Simulation summary

1. AmSb (americium antimonide) [R3̄m, #166]: LDA volume 28.9 Å³ per atom [lab value: AmSb (Fm-3m): volume 30.37 Å³/atom (diffraction)]
2. Cu2CdSiS4 [Pmn21], Sb substituting for Cd, 1 in 4: r²SCAN net spin moment of the cell 1 μB, largest spin moment on one atom 0.283 μB
3. titanium tantalum silicide (Ti₂TaSi₂) [P4/mbm, #127]: r²SCAN unscreened plasma energy of free electrons 3.54 eV, least unscreened plasma energy over polarisations 3.23 eV, lowest plasmon 19.64 eV, sunlight absorbed by an opaque piece 45 %, daylight through a 10 nm film 25 %, width of hyperbolic range 0.00 eV
4. Cs3PbZn2F9 [P-3m1]: r²SCAN electrons per atom (filled shells, Zn 3d) 10, band centre from the valence band top (filled shells, Zn 3d) -3.90 eV, electrons per atom (filled shells, F 2p) 5.8, band centre from the valence band top (filled shells, F 2p) -2.72 eV
5. magnesium zirconium rhodium germanide (Mg₂ZrRh₄Ge) [P4/mmm, #123]: r²SCAN electrons per atom (filled shells, Ge 4p) 3.0, band centre from the Fermi level (filled shells, Ge 4p) -4.51 eV
6. Rh-Pt-Ga compound Rh₅Pt₄Ga₄ [I4/m, #87]: r²SCAN electrons per atom (filled shells, Ga 4p) 2.1, band centre from the Fermi level (filled shells, Ga 4p) -4.30 eV
7. Ti-Mn-Ru compound Ti₆MnRu₅ [Immm, #71]: r²SCAN resistivity times mean free path along worst axis 19.4 ×10⁻¹⁶ Ω m²
8. MgGaAlTe₃Se [P1, #1]: r2SCAN+rVV10 bulk over shear modulus 1.86, longitudinal sound speed 3.56 km/s, transverse sound speed 1.99 km/s, mean sound speed 2.22 km/s, Debye temperature 212 K, minimum lattice thermal conductivity 0.43 W/(m K)
9. CdAsP [I212121]: r²SCAN shear modulus (Hill average) 25.32 GPa, Young's modulus (Hill average) 64.64 GPa, Poisson's ratio (Hill average) 0.276, longitudinal speed of sound in a polycrystal 4.023 km/s, transverse speed of sound in a polycrystal 2.237 km/s
10. CuInW2O8 [C2/c], Cu on In's site: r2SCAN with HSE06 band edges (remark: further charges may be stable) unpaired electrons (charge -1) 1, unpaired electrons (charge -2) 0.00
11. potassium lithium iron oxide (K₂Li₃FeO₄) [P2₁/c, #14]: r2SCAN+U shifted to the HSE06 gap refractive index at 589 nm (at 31° from c) 1.74, refractive index at 589 nm (along b) 1.76, refractive index at 589 nm (at 52° from a) 1.76
12. Ba₂TiSe₃S [Immm, #71]: r2SCAN+rVV10 shear modulus 28.2 GPa, Young's modulus 72.7 GPa, Poisson ratio 0.29, density 5.09 g/cm³, hydrostatic bulk modulus 56.9 GPa, universal anisotropy index 0.47
13. sinoite (disilicon dinitride oxide), (V_O + V_Si) complex: r²SCAN (remark: the host may rearrange around v_O–v_Si(+2); a lower state of v_O–v_Si(+2) may be missing) metastable transition level above valence band (+2/+1) 1.33 eV
14. cesium neptunium vanadium fluoride (Cs₂NpV₃F₁₂) [R3̄m, #166]: r2SCAN+U magnetisation 0.47 T, spin polarisation at Fermi level 100 %
15. La8Te [P-62m]: r²SCAN field gradient Vzz (Te) -11.0 ×10²¹ V/m², field gradient's asymmetry (Te) 0.00
16. MnSiO₃ (manganese metasilicate) [R3̄, #148], -0.8% biaxial strain in the (0001) plane: HSE06 lowest optical phonon at the zone centre (negative if imaginary) 176.9 cm⁻¹
17. CdAl₄As₄S [R3m, #160]: r2SCAN + spin-orbit coupling undoped Seebeck coefficient (a, 900 K) -473 μV/K, undoped Seebeck coefficient (c, 900 K) -1015 μV/K
18. CuGaGeTe₄ [I4̄, #82]: r2SCAN and r2SCAN+rVV10 (remark: signs depend on the cell's orientation) electrons' part of the Pockels coefficient (r41) 7.54 pm/V, electrons' part of the Pockels coefficient (r63) 7.42 pm/V, electrons' part of the Pockels coefficient (r51) 2.35 pm/V, electrons' part of the Pockels coefficient (r13) 2.31 pm/V
19. Sr3Zn8Al3 [Immm]: r²SCAN energy of formation -0.24 eV per atom
20. C₂₀H₁₆MnN₆O₁₀ [P1̄, #2]: r2SCAN+rVV10 calculated least direct gap 1.70 eV
21. La-Y-Cu-Ga compound LaYCu₂Ga₂ [P3̄m1, #164]: HSE06 density of states within about 0.2 eV of the Fermi level 0.542 states/eV per atom
22. Cu₂ZnGeTe₂S₂ [C2, #5]: strained cells' stresses (r2SCAN) longitudinal modulus, as AMSET was given it 107 GPa
23. calcium aluminum germanide (Ca₁₀Al₆Ge₉) [R3̄m, #166], (011̄2) surface, Al-terminated, with Ge beneath: r²SCAN outer atoms move out from slab middle (Al) -0.26 Å
24. Na2HfI6 [R-3]: HSE06 calculated layer band gap 3.39 eV